Simulation summary

r²SCAN run on rhombohedral Co4MgSc5 (space group R-3m, no. 166) (remark: the magnetic order is undecided) finished: largest local moment = 1.39 μ_B, magnetization = 0.08 T, magnitude of the spin polarisation of the Fermi-level density of states = 13 %, magnetic energy difference ΔE = E_other − E_FM (lowest-energy other order) = 4 meV per magnetic atom
r²SCAN run on cubic Ce3AsS3 (space group P213, no. 198) (remark: the magnetic order is undecided) finished: largest local moment = 0.99 μ_B, magnetization = 0.21 T, magnetic energy difference ΔE = E_other − E_FM (lowest-energy other order) = 0.0 meV per magnetic atom
r²SCAN+U run on monoclinic Co6O12H5 (space group P21/m, no. 11) finished: largest local moment = 0.43 μ_B, magnetization = 0.00 T, magnetic energy difference ΔE = E_other − E_FM (lowest-energy other order) = -3 meV per magnetic atom
r²SCAN+U run on monoclinic Ti9Al2Ni4O25 (space group P21/m, no. 11) finished: largest local moment = 1.67 μ_B, magnetization = 0.00 T, magnetic energy difference ΔE = E_other − E_FM (lowest-energy other order) = -2 meV per magnetic atom
r²SCAN+U run on monoclinic Fe8Zn3CaO16 (space group C2, no. 5) finished: largest local moment = 4.01 μ_B, magnetization = 1.13 T, magnetic energy difference ΔE = E_other − E_FM (lowest-energy other order) = -79 meV per magnetic atom
r²SCAN run on tetragonal MnV8Hf3 (space group P-4m2, no. 115) finished: largest local moment = 3.77 μ_B, magnetization = 0.21 T, magnitude of the spin polarisation of the Fermi-level density of states = 42 %, magnetic energy difference ΔE = E_other − E_FM (lowest-energy other order) = 6 meV per magnetic atom
r²SCAN+U run on monoclinic Rh7Mn9Li7O32 (space group Cm, no. 8) (remark: the magnetic order is undecided) finished: largest local moment = 2.70 μ_B, magnetization = 0.55 T, magnetic energy difference ΔE = E_other − E_FM (lowest-energy other order) = 0.0 meV per magnetic atom
r²SCAN run on orthorhombic NiCrC (space group Pmm2, no. 25) finished: largest local moment = 0.97 μ_B, magnetization = 0.21 T, magnitude of the spin polarisation of the Fermi-level density of states = 39 %, magnetic energy difference ΔE = E_other − E_FM (lowest-energy other order) = -7 meV per magnetic atom
r²SCAN run on monoclinic CoFe5MnV (space group C2/m, no. 12) finished: largest local moment = 2.93 μ_B, magnetization = 1.83 T, magnitude of the spin polarisation of the Fermi-level density of states = 17 %
r²SCAN run on tetragonal FeMo8Ta (space group P4/m, no. 83) finished: largest local moment = 2.82 μ_B, magnetization = 0.19 T, magnitude of the spin polarisation of the Fermi-level density of states = 2 %, magnetic energy difference ΔE = E_other − E_FM (lowest-energy other order) = 25 meV per magnetic atom
r²SCAN+U run on Sr3Fe2O5 (space group Immm) finished: largest local moment = 3.37 μ_B, magnetization = 0.00 T, magnetic energy difference ΔE = E_other − E_FM (lowest-energy other order) = -105 meV per magnetic atom [measured: ordered moment 2.76 μB (for Fe, at 1.4 K, by neutron diffraction, on a powder)]
r²SCAN+U run on cubic Sn4Cu3BaO12 (space group Im-3, no. 204) finished: largest local moment = 0.71 μ_B, magnetization = 0.15 T, magnetic energy difference ΔE = E_other − E_FM (lowest-energy other order) = 1 meV per magnetic atom
r²SCAN run on rhombohedral Al2Fe4Ta (space group R-3m, no. 166) finished: largest local moment = 2.65 μ_B, magnetization = 0.00 T, magnitude of the spin polarisation of the Fermi-level density of states = 0.00 %, magnetic energy difference ΔE = E_other − E_FM (lowest-energy other order) = -29 meV per magnetic atom
r²SCAN run on orthorhombic FeCrP (space group Pnma, no. 62) finished: largest local moment = 2.64 μ_B, magnetization = 0.00 T, magnetic energy difference ΔE = E_other − E_FM (lowest-energy other order) = -295 meV per magnetic atom
r²SCAN+U+rVV10 run on monoclinic Mn3O8Te2 (space group C2/m, no. 12) (remark: the magnetic order is undecided) finished: largest local moment = 4.10 μ_B, magnetization = 0.33 T, magnetic energy difference ΔE = E_other − E_FM (lowest-energy other order) = -44 meV per magnetic atom
r²SCAN run on orthorhombic HgTiNa (space group Pmmn, no. 59) finished: largest local moment = 0.96 μ_B, magnetization = 0.02 T, magnitude of the spin polarisation of the Fermi-level density of states = 1 %
r²SCAN run on hexagonal Al3Fe2Mn3 (space group P63/mcm, no. 193) finished: largest local moment = 3.46 μ_B, magnetization = 1.50 T, magnitude of the spin polarisation of the Fermi-level density of states = 27 %, magnetic energy difference ΔE = E_other − E_FM (lowest-energy other order) = 74 meV per magnetic atom
r²SCAN run on cubic Fe4Mn7V5 (space group P-43m, no. 215) finished: largest local moment = 3.56 μ_B, magnetization = 1.20 T, magnitude of the spin polarisation of the Fermi-level density of states = 34 %
r²SCAN+rVV10 run on hexagonal Pd2NiTe2 (space group P63/mmc, no. 194) (remark: the magnetic order is undecided) finished: largest local moment = 0.23 μ_B, magnetization = 0.02 T, magnitude of the spin polarisation of the Fermi-level density of states = 16 %, magnetic energy difference ΔE = E_other − E_FM (lowest-energy other order) = -18 meV per magnetic atom
r²SCAN run on tetragonal ZnGdAsO (space group P4/nmm, no. 129) finished: largest local moment = 6.85 μ_B, magnetization = 0.00 T, magnetic energy difference ΔE = E_other − E_FM (lowest-energy other order) = -5 meV per magnetic atom
LDA run on tetragonal PtNi4Co3 (space group P4/mmm, no. 123) finished: largest local moment = 1.71 μ_B, magnetization = 1.07 T, magnitude of the spin polarisation of the Fermi-level density of states = 74 %, magnetic energy difference ΔE = E_other − E_FM (lowest-energy other order) = 59 meV per magnetic atom
r²SCAN+U run on orthorhombic NiO2 (nickel(IV) oxide) (space group Pnnm, no. 58) finished: largest local moment = 1.66 μ_B, magnetization = 0.00 T, magnetic energy difference ΔE = E_other − E_FM (lowest-energy other order) = -21.9 meV per magnetic atom
HSE06 run on KMoO2 (space group R-3m) finished: largest local moment = 1.66 μ_B, magnetization = 0.00 T, magnetic energy difference ΔE = E_other − E_FM (lowest-energy other order) = -143 meV per magnetic atom
r²SCAN+U run on triclinic Cu3(PO4)2 (cupric phosphate) (space group P-1, no. 2) finished: largest local moment = 0.75 μ_B, magnetization = 0.00 T, magnetic energy difference ΔE = E_other − E_FM (lowest-energy other order) = -9.4 meV per magnetic atom [measured: ordered moment 0.68 μB (for Cu)]